When Ti2Sr2O5 (No. 123) is calculated with PBEsol, the V/N is 12.8 Å3/atom. Experiment gives unstrained Ag6GeSO8 (I41/amd) a volume of 14.42 Å³/atom (diffraction). We ran SevenNet-l3i5 (machine-learned potential) on Ag6GeSO8 (No. 141) (+0.5% biaxial strain parallel to (001)) and found that its V/N is 14.7 Å3/atom. We ran r2SCAN on Sc6SbSe5 (C2/m) and found that its V/N is 21.2 Å3/atom. We ran r2SCAN on Ru12Sc2P7 (No. 174) and found that its V/N is 13.8 Å3/atom. We ran PBEsol on Rb3SbTe4 (No. 217) and found that its V/N is 40.8 Å3/atom. When CuPd14W (No. 123) is calculated with r2SCAN, the V/N is 14.7 Å3/atom. Experimentally, Bi2EuO4I (P4/mmm) has a volume of 18.52 Å³/atom (diffraction). When Bi2EuO4I (No. 123) is calculated with r2SCAN, the V/N is 18.9 Å3/atom. When rhenium dinitride (ReN2) (No. 14) is calculated with r2SCAN, the V/N is 8.9 Å3/atom.